Task: estimate the HSE06 result for TlAg<sub>2</sub>AuF<sub>8</sub> (space group P-1).
Answer: computed E<sub>g</sub>^dir 2.35 eV, computed E<sub>gap</sub> with SO coupling 2.30 eV and computed direct band gap with SOC 2.30 eV

Task: estimate the GW (G0W0@r2SCAN) result for double perovskite Sr<sub>2</sub>AlSbO<sub>6</sub>.
Answer: computed E<sub>g</sub>^dir 5.06 eV, spectral weight of the quasiparticle peak at the VBM 0.79, spectral weight of the quasiparticle peak at the CBM 0.84, computed E<sub>gap</sub> with SO coupling 5.06 eV and computed direct band gap with SOC 5.06 eV

Task: estimate the HSE06 result for Ba<sub>2</sub>ZnSc(BO<sub>3</sub>)<sub>3</sub> (space group P-1).
Answer: computed E<sub>g</sub>^dir 6.04 eV and computed E<sub>gap</sub> with SO coupling 6.00 eV

Task: estimate the HSE06 result for NaGdO<sub>2</sub> (space group I4<sub>1</sub>/amd).
Answer: computed E<sub>g</sub>^dir 5.44 eV

Q: What does HSE06 give for Be<sub>3</sub>AlPSe<sub>3</sub> (space group R3m)?
A: The computed E<sub>g</sub>^dir is 3.81 eV, the computed E<sub>gap</sub> with SO coupling is 2.63 eV, the mass density is 3.70 g/cc and the formation energy with respect to competing phases is 34 meV atom⁻¹.

Task: estimate the HSE06 result for ScCmO<sub>3</sub> (space group Pnma).
Answer: computed E<sub>g</sub>^dir 5.80 eV and computed E<sub>gap</sub> with SO coupling 5.20 eV

Task: estimate the HSE06 result for KPrP<sub>4</sub>O<sub>12</sub> (space group P2<sub>1</sub>) (remark: 4f levels left out).
Answer: computed E<sub>g</sub>^dir 7.40 eV

Q: What does B3LYP give for h-YMnO<sub>3</sub> (space group P6<sub>3</sub>cm) (on the r2SCAN+U structure)?
A: The computed E<sub>g</sub>^dir is 2.89 eV.
Measurements on it find an optical gap of 1.28 eV (hexagonal, single crystal, 298 K, absorption edge).

Task: estimate the HSE06 result for GdDyBr<sub>6</sub> (space group C2) (remark: 4f levels left out).
Answer: computed E<sub>g</sub>^dir 4.73 eV

Task: estimate the r²SCAN result for GeNbO<sub>4</sub> (space group Pc).
Answer: computed E<sub>g</sub>^dir 1.96 eV

Q: What does HSE06 give for LaPO4 (space group P21/c)?
A: The computed E<sub>g</sub>^dir is 7.60 eV and the computed E<sub>gap</sub> with SO coupling is 7.46 eV.
Experimentally, it has a band gap of 8.7 eV and an optical gap of 8.0 eV (host exciton creation energy near 10 K).

Q: What does HSE06+D3 give for AgSbTe3 (space group C2)?
A: The computed E<sub>g</sub>^dir is 0.23 eV and the mass density is 7.22 g/cc.

Q: What does HSE06 give for K<sub>3</sub>(B<sub>12</sub>H<sub>12</sub>)Br (space group R-3m)?
A: The computed E<sub>g</sub>^dir is 6.25 eV and the computed E<sub>gap</sub> with SO coupling is 6.09 eV.

Q: What does HSE06 give for SrHo2O4 (space group Pnma) (remark: 4f levels left out)?
A: The computed E<sub>g</sub>^dir is 5.28 eV.

Task: estimate the HSE06 result for Rb<sub>3</sub>Rh<sub>2</sub>H<sub>9</sub> (space group P6<sub>3</sub>/mmc).
Answer: computed E<sub>g</sub>^dir 3.59 eV and computed E<sub>gap</sub> with SO coupling 3.56 eV

Task: estimate the HSE06 result for C<sub>14</sub>H<sub>17</sub>NO<sub>2</sub>S<sub>3</sub> (space group P-1).
Answer: computed E<sub>g</sub>^dir 3.84 eV and computed E<sub>gap</sub> with SO coupling 3.77 eV

Task: estimate the r²SCAN result for Ba2PuO3N (space group Immm).
Answer: computed E<sub>g</sub>^dir 0.97 eV and computed E<sub>gap</sub> with SO coupling 0.96 eV

Q: What does HSE06 give for TlPd<sub>2</sub>S<sub>3</sub> (space group P-3m1)?
A: The computed E<sub>g</sub>^dir is 1.10 eV.

Task: estimate the HSE06 result for LiYP4O12 (space group C2/c).
Answer: computed E<sub>g</sub>^dir 8.15 eV and computed E<sub>gap</sub> with SO coupling 8.13 eV

Q: What does HSE06 give for K<sub>2</sub>Na<sub>2</sub>Gd<sub>4</sub>Nb<sub>2</sub>O<sub>13</sub> (space group C2/c)?
A: The computed E<sub>g</sub>^dir is 5.49 eV.

Q: What does HSE06 give for RbDyMo<sub>2</sub>O<sub>8</sub> (space group P-3m1) (remark: 4f levels left out)?
A: The computed E<sub>g</sub>^dir is 5.57 eV.

Task: estimate the HSE06 result for BiZr2NbO8 (space group P-1).
Answer: computed E<sub>g</sub>^dir 4.18 eV

Q: What does HSE06 give for LiSr<sub>2</sub>PuSe<sub>4</sub> (space group P2/m)?
A: The computed E<sub>g</sub>^dir is 1.88 eV.

Q: What does HSE06 give for Sc3In3HfSe8 (space group R-3m)?
A: The computed E<sub>g</sub>^dir is 0.43 eV, the computed E<sub>gap</sub> with SO coupling is 0.39 eV and the computed direct band gap with SOC is 0.40 eV.

Q: What does r2SCAN+rVV10 give for PdUCl<sub>6</sub> (space group C2/m)?
A: The computed E<sub>g</sub>^dir is 0.86 eV and the computed E<sub>gap</sub> with SO coupling is 0.80 eV.

Task: estimate the HSE06 result for Cd<sub>4</sub>OTe<sub>3</sub> (space group I-42m).
Answer: computed E<sub>g</sub>^dir 0.75 eV and computed E<sub>gap</sub> with SO coupling 0.60 eV

Q: What does HSE06 give for K<sub>3</sub>BAs<sub>2</sub> (space group C2/c)?
A: The computed E<sub>g</sub>^dir is 2.39 eV and the computed E<sub>gap</sub> with SO coupling is 2.06 eV.

Task: estimate the r2SCAN+rVV10 result for CsNaMg<sub>2</sub>Bi<sub>2</sub> (space group P4mm).
Answer: computed E<sub>g</sub>^dir 0.64 eV and computed E<sub>gap</sub> with SO coupling 0.00 eV

Q: What does HSE06 give for RhRuO<sub>4</sub> (space group P2<sub>1</sub>/c)?
A: The computed E<sub>g</sub>^dir is 0.42 eV.

Q: What does HSE06 give for LiSr<sub>2</sub>InGe<sub>2</sub> (space group Pnma)?
A: The computed E<sub>g</sub>^dir is 0.07 eV and the computed E<sub>gap</sub> with SO coupling is 0.00 eV.

Task: estimate the r2SCAN+rVV10 result for Ga3P2Se (space group P-3m1).
Answer: computed E<sub>g</sub>^dir 0.52 eV

Q: What does r2SCANh give for cubic perovskite CaZrO<sub>3</sub>?
A: The computed E<sub>g</sub>^dir is 5.13 eV.